Formula, Symmetry, System, observed, Theory, Remark, V/N [Å³/atom]
lithium tetrachloroaluminate (LiAlCl4), "P21/c, no. 14", -, volume 24.63 Å³/atom (diffraction), r2SCAN meta-GGA, -, 24.6
Tb9Sb5O5, "P4/n, no. 85", -, "volume 22.62 Å³/atom (296 K, diffraction)", r2SCAN meta-GGA, -, 22.8
Hg2SnI2, "Cmmm, no. 65", -, -, r²SCAN+rVV10, -, 36.0
O, P41212, at 6 GPa, -, DFT-LDA, doubtful: it relaxed to a cell whose proportions differ from the given one's by over 8%, 10.2